Calculated properties

Calculations on cubic Ir7V (Fm-3m) with DFT (PBEsol) yield a ΔEf of -0.23 eV per atom.

Calculations on tetragonal Rh6WZr (P4/mmm) with DFT (r2SCAN) yield a reflection dip wavelength λ_dip of 480 nm and a reflectance at the local minimum of the reflection spectrum of 62 %.

With r2SCAN+rVV10, we obtain for orthorhombic Mn2GeTe4 (Pnma) an atomic volume of 28.7 A^3/atom.

With r2SCAN shifted to the HSE06 gap, we obtain for orthorhombic NpMnMg2O8 (Cmmm) a calculated optical absorption onset relative to Eg of 0.01 eV, an optical absorption edge at 10 μm⁻¹ (direct transitions only) of 0.67 eV, a direct absorption coefficient at 589 nm of 8.2 per μm and an ideal solar cell efficiency for a 0.5 μm thick absorber with direct absorption only of 16.3 %.

With r2SCAN+U, we obtain for wolframite-type MoNiO4 (P2/c) (temp. 300 K) a frequency ω at which the normalized cumulative κL reaches 50% of 86 cm-1 and a frequency ω at which the normalized cumulative κL reaches 90% of 217 cm-1.

With hybrid DFT (HSE06), we obtain for trigonal RuOF (P3m1) (remark: doubtful: it includes the strain energy of another functional's geometry) a ΔEf of -1.14 eV per atom.

Calculations on trigonal In2Mg2SrN4 (P-3m1) with DFT (r2SCAN) yield a magnetic moment of 0.00 μB per atom.

Calculations on Ba2Yb(BO3)2Cl (P21/m) with DFT (r2SCAN) yield a convex hull distance ΔE_hull of 0.0 meV/atom, a crystal binding energy relative to isolated atoms of 6.17 eV per atom, a mass density of 5.29 g/cc and a formation energy per atom including spin-orbit coupling of -3.112 eV per atom.

With DFT (r2SCAN), we obtain for orthorhombic CuPtPTe2 (Cmc2_1) (biaxial ε∥ = -2%, (100) plane) an electronic density of states near the Fermi level (within about 0.2 eV) of 0.165 states/eV per atom, a strain energy of 9.421 meV/atom and a mean in-plane stress σ∥ (positive = tensile) of -3.474 GPa.

Calculations on Tl3LaCl6 (P21/c) with r2SCAN+rVV10 yield a nearest-neighbour bond length d(La–Cl) of 2.78 Å and a nearest-neighbour bond length d(Tl–Cl) of 3.08 Å.

Calculations on tetragonal RhTi2 (I4/mmm) (temp. 300 K) with DFT (r2SCAN) yield a frequency ω at which the normalized cumulative κL reaches 50% of 123 cm-1 and a frequency ω at which the normalized cumulative κL reaches 90% of 235 cm-1.

Calculations on orthorhombic In5MoHf6 (Cmmm) with DFT (r2SCAN) yield an imaginary dielectric function ε2 (interband only) at 0.5 eV of 69, an imaginary dielectric function ε2 (interband only) at 0.75 eV of 42, an imaginary dielectric function ε2 (interband only) at 1 eV of 35, an imaginary dielectric function ε2 (interband only) at 1.25 eV of 26, an imaginary dielectric function ε2 (interband only) at 1.5 eV of 22 and an imaginary dielectric function ε2 (interband only) at 2 eV of 22.

With hybrid DFT (HSE06), we obtain for CaAsO3 (P1) a calculated band-gap energy of 4.26 eV.

Calculations on orthorhombic SnCu2Tl2S4 (Ibam) with r2SCAN+rVV10 yield a magnetic moment of 0.00 μB per atom.

With r2SCAN+rVV10, we obtain for P-3m1 SiTe2(01-11) on P4/nmm CaHBr(001) (remark: this method failed a lab check: work of separation) an interface separation energy of 0.24 J/m^2.

Calculations on Y2Zn (Pnma) with DFT (r2SCAN) yield an ωp of 1.43 eV, a √⟨v_F²⟩ of 2.66 ×10⁵ m/s, a ρ·λ of 69.3 ×10⁻¹⁶ Ω m², a minimum plasma frequency of 1.28 eV, a maximum plasma frequency of 1.55 eV and a resistivity–mean free path product along the best axis of 57.5 ×10⁻¹⁶ Ω m².

With hybrid DFT (HSE06), we obtain for Nb on Hf's site in orthorhombic-I HfO2 (Pbca) an emission linewidth at 300 K for hole capture by the 0 charge state of 0.65 eV.

With r2SCAN+rVV10, we obtain for Cs2PbNb6Cl18 (R-3) an elastic stiffness constant C11 of 44.3 GPa, an elastic stiffness constant C12 of 15.4 GPa, an elastic stiffness constant C13 of 18.5 GPa, an elastic stiffness constant C33 of 48.9 GPa, an elastic stiffness constant C44 of 16.1 GPa and an elastic stiffness constant C14 of -1.7 GPa.

With r2SCAN + SOC, we obtain for electrons in NaSrAs (P-62m) a thermopower at 600 K for a doping level of 1e+18 cm⁻³ of -372 uV/K, a thermopower at 600 K for a doping level of 1e+19 cm⁻³ of -193 uV/K and a thermopower at 600 K for a doping level of 1e+20 cm⁻³ of -100 uV/K.

Calculations on cubic IrYSi (P2_13) with DFT (r2SCAN) yield a mass density of 8.55 g/cc, a decomposition energy (negative if stable) of 63 meV/atom, a crystal binding energy relative to isolated atoms of 6.38 eV per atom and a DOS at EF of 0.24 per eV per atom.

With DFT (PBEsol), we obtain for monoclinic Zn2TeSe (Cm) an atomic volume of 29.8 A^3/atom.

Calculations on Ra2CuMn(P2O7)2 (P1) with r2SCAN+U yield a convex hull distance ΔE_hull of 5 meV/atom, a mass density of 5.04 g/cc and a formation energy per atom including spin-orbit coupling of -2.639 eV per atom.

With DFT (r2SCAN), we obtain for tetragonal Ni2Ti2Sb (P4/mbm) a shear modulus of elasticity of 59.6 GPa, a Young's modulus of 158 GPa, a Poisson coefficient of 0.33, a mass density of 7.48 g/cc, a hydrostatic bulk modulus of 150 GPa and a universal anisotropy factor AU of 0.59.

Calculations on monoclinic Ag4SiS4 (C2) with DFT (r2SCAN) yield a mass density of 5.26 g/cc.

Calculations on tetragonal Sn2Mo (I4/mcm) with DFT (r2SCAN) yield a N(EF) with SOC of 0.40 per eV per atom.

With r2SCAN+rVV10 shifted to the HSE06 gap, we obtain for triclinic C6H6LaNO8S (P-1) a n (λ = 589 nm, E at 19° to a) of 1.62, a principal refractive index at 589 nm (7° from b) of 1.81 and a n at 589 nm along the indicatrix axis 20° from the crystallographic c axis of 2.02.

With hybrid DFT (HSE06), we obtain for r-BN an electronic part of the relative permittivity (εel) of 3.80, a refr. index of 1.95, a linear birefringence of 0.479, a below-bandgap Fresnel reflectance of 0.103 and an optical polarizability of 2.03 Å³ per formula unit. In the lab, BN (cubic, F-43m) shows an electronic permittivity of 4.5 (300 K). In the lab, BN (hexagonal layered (hBN), P63/mmc) shows a size of the birefringence of 0.9 (single crystal, at 250 nm, optically negative, imaging spectroscopic ellipsometry). In the lab, BN (zincblende, F-43m) shows a refractive index of 2.1.

Calculations on trigonal OsY2Ba3O9 (P-3m1) with DFT (r2SCAN) yield an EFG tensor eigenvalue Vzz for Y of -0.47 ×10²¹ V/m² and an asymmetry parameter η of the Y EFG tensor of 0.00.

With r2SCAN+U, we obtain for monoclinic PuTlK2Br6 (P2_1/c) an average volume of potassium atoms by Bader partitioning of 23.4 Å^3, an average volume of thallium atoms by Bader partitioning of 33.3 Å^3, an average volume of plutonium atoms by Bader partitioning of 21.5 Å^3 and an average volume of bromine atoms by Bader partitioning of 44.4 Å^3.

Calculations on cubic PuScRa2O6 (Fm-3m) with r2SCAN+U yield an O 2p PDOS per atom integrated over occupied states of 5.0 and an O 2p-band center vs. VBM (occupied states) of -1.97 eV.

Calculations on tetragonal Pd2Ba5Sb (I4/mcm) with DFT (r2SCAN) yield a Pd–Pd nearest-neighbor distance of 3.02 Å, a nearest-neighbour bond length d(Ba–Pd) of 3.34 Å and a nearest-neighbour bond length d(Ba–Sb) of 3.70 Å.

With DFT (r2SCAN), we obtain for tetragonal Sc5P4S (I4/m) an imaginary dielectric function ε2 (interband only) at 0.5 eV of 2.3, an imaginary dielectric function ε2 (interband only) at 0.75 eV of 0.96, an imaginary dielectric function ε2 (interband only) at 1 eV of 1.1, an imaginary dielectric function ε2 (interband only) at 1.25 eV of 3.7, an imaginary dielectric function ε2 (interband only) at 1.5 eV of 7.9 and an imaginary dielectric function ε2 (interband only) at 2 eV of 9.6.